Simulation summary

Compound; Space group; Case; Method; Result; measured
(TixAl1−x)2O3 (x = 0.75); P-1; disordered solid solution; r2SCAN+U; "mixing energy 26.6 meV/atom; interaction parameter 0.354 eV per shared site; net spin moment 0.00 μB/atom; density 4.33 g/cm³; volume above Vegard's law 0.1 %"; -
L21 Co2FeGa; -; -; DFT-PBE; volume 11.7 Å³ per atom; volume 11.80 Å³/atom (diffraction)
Ti3TaAl2; P-3m1; -; DFT-r2SCAN; "absorption of a small sphere in water (400 to 700 nm) 12 μm²/μm³; absorption of a small sphere in water (700 to 1350 nm) 4.8 μm²/μm³"; -
CoPuO4(OH)2; P-1; -; DFT-HSE06; calculated least direct gap 2.78 eV; -